DFT-PBEsol gives wurtzite zinc oxide (uniaxially strained by +2% along [0001]) (remark: without LO-TO splitting) an ω_max(Γ) of 529 cm^-1. When ZnO (P63mc) is measured, the highest zone-centre phonon is 552 cm⁻¹ (the silent B1 mode, at 10 K, by inelastic neutron scattering, on a single crystal). DFT (r2SCAN) gives rock-salt HfC [Fm-3m] (at 8 GPa) a room-temperature resistivity of 11.6 μΩ cm. In the lab, HfC (Fm-3m) at ambient pressure shows a resistivity of 37 μΩ cm (298 K). DFT-PBE gives a (100)-oriented surface of FeB-type titanium monosilicide (film thickness 6.5 Å) (remark: doubtful: it includes the strain energy of another functional's geometry) an E_surf of 2.46 J/m². PET-MAD, anharmonic (SCPH), static frequency at 300 K, on a structure that the potential relaxed and DFT didn't gives Ba₂BiO₅Sc [I4mm, no. 107] (temperature: 300) a static SCPH frequency of the lowest zone-center optical mode at room temperature using an MLIP of 55 cm^-1. DFT (r2SCAN) predicts that L12 MnNi₃ has a heat of formation of -0.20 eV/atom. DFT (r2SCAN) predicts that BaAl(BO3)F2 [P-62c] has a total magnetic moment per atom of 0.00 μ_B/atom. DFT (r2SCAN) gives CuLiSb [P6₃mc, no. 186] a total magnetic moment per atom of 0.00 μ_B/atom. GW (G0W0@PBE) gives antifluorite lithium sulfide [Fm3̄m, no. 225] a calculated direct band gap of 6.162 eV. DFT (r2SCAN) gives AsAt₃Ba₃ [P2₁/m, no. 11] a mass per unit volume of 5.38 g/cm³ and a decomposition energy (negative if stable) of 8 meV atom⁻¹. r²SCAN with spin-orbit coupling predicts that RbPbBr3 [P4/mbm] has a VB-edge spin splitting Δv from r2SCAN of 0.000 meV, a Rashba spin-orbit coupling strength at the top of the valence band in r2SCAN of 0.00 eV Å, a conduction-band-edge spin splitting calculated with r²SCAN of 0.000 meV, a Rashba parameter at the conduction band minimum (r2SCAN) of 0.00 eV Å and a valley splitting at the valence band maximum (r2SCAN) of 0.000 meV. DFT (r2SCAN) predicts that a nanosheet of rhombohedral tungsten disulfide (2 ML) (remark: doubtful) has a surface IP of 5.38 eV. Measurements on WS2 (R3m) find a surface ionisation energy of 5.74 eV (film, 1 layer). GLLB-SC predicts that CuS₂Sc [P3m1, no. 156] has a hole effective mass mh* harmonically averaged over directions of 0.556 m_0. DFT-PBE gives CGeTa₃ [I4/mcm, no. 140] a heat of formation of -0.24 eV/atom. at 0 K, r²SCAN gives ordered Rb₀.₅Na₀.₅TaO₃ [R3m, no. 160] a maximum clamped Pockels coefficient r^S of 85.82 pm/V, a clamped n³r along the optimal direction of 882.8 pm/V and a maximum ratio of clamped n³r to the dielectric constant in the field direction of 7.42 pm/V. r²SCAN, quasi-harmonic to first order predicts that KLaO₂ [R3̄m, no. 166] has a mean linear thermal expansion coefficient at room temperature from r2SCAN of 14.9 10⁻⁶/K, an average linear thermal expansion coefficient from 300 to 1000 K calculated with r2SCAN of 15.8 10⁻⁶/K and a r2SCAN-calculated mean Grüneisen constant at room temperature of 1.48. DFT (r2SCAN) predicts that LiSr2PdH6 [P4/mmm] has a phonon-limited resistivity at room temperature along the most conductive direction (r2SCAN) of 44.06 μΩ cm, a resistivity anisotropy ρ_max/ρ_min (r2SCAN) of 2.35, a r2SCAN electron-phonon resistivity at 77 K in the Ziman approximation of 4.99 μΩ cm, a temperature coefficient of the phonon-limited resistivity at room temperature of 0.556 % per K, a Drude momentum relaxation time at room temperature calculated with r²SCAN of 8.8 fs and a ħω_p (r²SCAN) of 3.20 eV. MACE-MPA-0 (machine-learned potential) gives SnGeSi2O8 [R3m] a volume per atom of 20.9 Å3/atom. DFT-PBE predicts that a (112̄1)-oriented surface of InLuMg [P6̄2m, no. 189] has an E_surf of 0.98 J/m². DFT (r2SCAN) gives gold(I) fluoride (AuF) [Cmcm, no. 63] a heat of formation of -0.68 eV/atom. DFT (r2SCAN) predicts that Be₁₂Re [I4/mmm, no. 139] has an rms electron velocity at the Fermi level of 6.23 10⁵ m/s and a plasma energy ratio max(ħω_p)/min(ħω_p) of 1.14. DFT (r2SCAN) predicts that CsGeRh [P4/nmm, no. 129] has a ρ(300 K) for 8 nm × 8 nm wire from r2SCAN of 97.4 μΩ cm. hybrid DFT (HSE06) gives AlSiTe₃ [P3̄1m, no. 162] a calculated smallest direct gap of 1.91 eV. DFT (r2SCAN) gives Al₂NiTb [Cmcm, no. 63] a volume per atom of 17.8 Å3/atom. DFT-PBEsol predicts that HfPdRuSi₂ [I4̄m2, no. 119] has an elastic stiffness c33 of 349.0 GPa, an elastic stiffness c44 of 72.81 GPa, a polycrystalline Poisson's ratio ν (Hill average) of 0.311, a longitudinal acoustic velocity (polycrystalline average) of 5.716 km s⁻¹, a S-wave velocity of the polycrystalline material of 2.991 km s⁻¹ and a θD^el of 403.1 K.